Simulation summary

Formula & Symmetry & Case & measured & Functional & Remark & Result \\
\hline
BaSeS3 & Pnma & - & - & r2SCAN+rVV10 shifted to the HSE06 gap & - & index of refraction along a at a wavelength of 589 nm 2.44; refractive index n along [010] at λ = 589 nm 2.87; RI at 589 nm (along c) 2.75 \\
Ni2CuPb & Pmmn & - & - & PBEsol & - & ΔEf 0.12 eV per atom \\
TaMoCN & Pmn21 & - & - & r2SCAN & - & mean atomic volume 10.4 A^3/atom \\
VMoO5 & P4/n & at 300 K & - & r2SCAN+U+rVV10 & - & median phonon mean free path for heat conduction 26 nm; median group velocity of heat-carrying phonons 2.8 km/s; median relaxation time of heat-carrying phonons 9.2 ps \\
Hg2NpO4 & P-1 & - & - & Boltzmann equation in r2SCAN+rVV10 & without scattering by spins & ratio of largest to smallest principal lattice thermal conductivity at 300 K from the phonon Boltzmann equation at the r²SCAN level 5.04; lattice thermal conductivity along the least conductive direction at 300 K (BTE, r2SCAN) 0.97 W/(m·K); isotropically averaged lattice contribution to the thermal conductivity at 300 K (vdW-corrected r2SCAN) 2.81 W/(m·K) \\
Li5CrCl8 & Cmmm & - & - & r2SCAN+U & - & specific isochoric heat capacity cv at T = 298 K 0.863 J/g·K \\
BaO2 & Immm & - & BaO2 (I4/mmm): volume 16.33 Å³/atom (diffraction) & HISS & - & mean atomic volume 18.1 A^3/atom \\
YRuCu & Imma & - & - & r2SCAN & - & calculated Eg 0.00 eV \\
Ba2PbZr3O9 & C2 & (100) biaxial strain, ε = +1.2% & - & PBEsol & - & mean atomic volume 14.8 A^3/atom \\
La2CrAlO6 & P4/mmm & - & - & LAK & not the ground state; doubtful: it includes the strain energy of another functional's geometry & ΔEf -3.43 eV per atom \\
chalcopyrite BeSnAs2 & - & native Sn interstitial & - & r2SCAN with HSE06 band edges & further charges may be stable & emission linewidth at 300 K for hole capture by the +1 charge state 0.17 eV \\
Hf3N2 & P-3m1 & - & - & r2SCAN & - & interband contribution to ε2 at 3 eV 9.6; interband contribution to ε2 at 5 eV 4.8 \\
CrB-type SrGe & Cmcm & - & - & r2SCAN & - & mean Sr on-site force constant 64 N/m; mean Ge on-site force constant 79 N/m \\
K3Ce3PaS8 & R-3m & - & - & r2SCAN+rVV10 & - & principal EFG component Vzz at the K site -1.33 ×10²¹ V/m²; quadrupole asymmetry parameter for potassium 0.06; magnitude of the K quadrupole coupling constant 1.94 MHz; highest-frequency K NQR line 0.969 MHz \\
CaZnF4 & I41/amd & - & - & r2SCAN & - & hole effective mass mh* in the (001) plane 4.2 m0; effective hole mass along the crystallographic c axis 16 m0 \\
Ra2HfSnO6 & Fm-3m & - & - & r2SCAN & - & valence-band separation Ev1 − Ev2 0.00 eV \\
MgHgSi2P4 & I-4 & - & - & r2SCAN & - & C11 125 GPa; C12 59.7 GPa; C13 66.1 GPa; C33 108 GPa; C44 55.8 GPa; C66 52.8 GPa \\
Mn3Nb6O11 & P-3m1 & - & - & r2SCAN+U & - & E_hull 0.0 meV atom⁻¹; crystal density 6.08 g cm⁻³ \\
V(110) on top of tetragonal zirconia-structured ZrO2(001) & - & - & - & r2SCAN+rVV10 & - & interfacial spacing d 1.29 Å \\
monoclinic TaSb2(001) grown on monoclinic Lu2WO6(001) & - & - & - & r2SCAN+rVV10 & this method failed a lab check: work of separation & work of separation (WoS) 2.34 J m⁻² \\
TiSn2O4 & P42/mbc & - & - & r2SCAN+rVV10 & - & net magnetization 0.00 μB per atom \\
Ca2PbZrO6 & R3 & - & - & r2SCAN & - & average QTAIM atomic volume of Ca 12.1 Å3; average QTAIM atomic volume of Pb 14.0 Å3; average QTAIM atomic volume of Zr 10.2 Å3; average QTAIM atomic volume of O 14.7 Å3 \\
La2Mg & I4/mmm & - & - & r2SCAN & - & C11 48.3 GPa; C12 17.3 GPa; C13 24.5 GPa; C33 37.1 GPa; C44 33.0 GPa; C66 26.5 GPa \\
AlMgBSiOxNy glass (Al:Mg:B:Si = 61:17:14:8, O:N = 88:12) & - & - & - & r2SCAN+rVV10 & a learned potential made the glass & ⟨Z*⟩ of Al 2.69 e; ⟨Z*⟩ of B 2.07 e; ⟨Z*⟩ of Mg 2.05 e; ⟨Z*⟩ of N -2.07 e; ⟨Z*⟩ of O -1.81 e; ⟨Z*⟩ of Si 3.12 e \\
C14H9LaN2O10 & P-1 & - & - & r2SCAN+rVV10 & - & ΔEf -0.81 eV per atom \\
YHf3N5 & Cmcm & - & - & r2SCAN & - & ΔEf -1.96 eV per atom \\
Ca3MgSn2 & Ibam & at 600 K & - & r2SCAN & - & cubic anharmonic force as a percentage of the harmonic force at classical thermal displacements 27; percent 4-phonon contribution to τ⁻¹ of heat-carrying phonons 15; percentage contribution of tunneling to thermal conductivity 16 \\
K3YF6 & P21/c & - & - & r2SCAN & - & mean atomic volume 18.5 A^3/atom \\
La3AlTe6 & Cmc21 & - & - & Boltzmann equation in r2SCAN & - & off-diagonal fraction κOD/κL at 300 K (BTE, r2SCAN) 9.00 %; ratio of largest to smallest principal lattice thermal conductivity at 300 K from the phonon Boltzmann equation at the r²SCAN level 1.25; lattice thermal conductivity along the least conductive direction at 300 K (BTE, r2SCAN) 1.20 W/(m·K); r2SCAN average phonon linewidth-to-frequency ratio at 300 K 1.3 %; isotropic average of the lattice thermal conductivity tensor at 300 K (Boltzmann transport, r2SCAN meta-GGA) 1.40 W/(m·K) \\
Mn3Ge & Pm-3m & under uniaxial strain of +3% in the [001] direction, other dimensions fixed & - & PBEsol+DMFT & - & largest local d moment surviving at long times in the paramagnet 2.135 Bohr magnetons; largest equal-time local magnetic moment of any d shell 2.740 Bohr magnetons \\
Sc6AsS5 & C2/m & As and Sc on each other's sites, charge: 0 & - & r2SCAN & ends as another defect, in which an exchanged atom lies far from the site that it was given & antisite pair formation energy (nearby sites) 6.31 eV \\
Hf0.55Al0.21La0.18Lu0.06O1.775 glass & - & - & - & r2SCAN with HSE06's shift & a learned potential made the glass & calculated Tauc gap 5.682 eV; n at 633 nm 1.981 \\